Tellurium (Te) has an electron affinity of 1.97 eV.

The measured electron affinity of silver (Ag) is 1.30 eV.

What is the electron affinity of mercury (Hg)? It is zero or negative, since the atom doesn't bind an extra electron.

Rhodium (Rh)'s electron affinity is 1.14 eV.

The measured electron affinity of calcium (Ca) is 0.025 eV.

Tables give the electron affinity of terbium (Tb) as 0.13 eV.